Calculations on Tl2InPuCl6 [P21/c] with r²SCAN+U yield a V/N of 32.7 A^3/atom.
With r²SCAN+U, we obtain for Cr₂Tm₂O₇ [No. 4] a V/N of 12.7 A^3/atom.
Calculations on γ′-AlPt₃ with PET-MAD-S 1.6 (machine-learned potential) yield a V/N of 14.8 A^3/atom.
Calculations on Rh₂ZrSr [No. 123] with HSE06 yield a V/N of 20.2 A^3/atom.
Calculations on ordered ZrRu₂Sn₀.₅Ge₀.₅ [No. 123] with r²SCAN+rVV10 yield a V/N of 15.8 A^3/atom.
Calculations on EuKPSe₄ [No. 11] with RPBE yield a V/N of 33.4 A^3/atom. In experiments on it, the volume is 29.30 Å³/atom (173 K, diffraction).
Calculations on Al(OH)2Br·2H2O [C2/c] with r²SCAN+rVV10 yield a V/N of 10.7 A^3/atom. As measured, it has a volume of 10.96 Å³/atom (296 K, diffraction).
Calculations on orthorhombic FeLuO₃ [No. 62] with B3LYP yield a V/N of 11.2 A^3/atom. In the lab, it shows a volume of 10.94 Å³/atom (diffraction).
With r2SCAN, we obtain for Al2Hf3N5 [R3m] a V/N of 11.8 A^3/atom.
Calculations on ordered CdIn₁.₅Al₀.₅O₄ [No. 166] with PBEsol yield a V/N of 13.0 A^3/atom.
With r²SCAN+rVV10, we obtain for Sn₂GeSe₃ [No. 156] a V/N of 25.6 A^3/atom.
With LDA, we obtain for HgK₂GeSe₄ [No. 121] a V/N of 25.4 A^3/atom.